Laboratory data

In the laboratory, MgCu2 (Fd-3m) shows a formation enthalpy of -33.55 kJ/mol.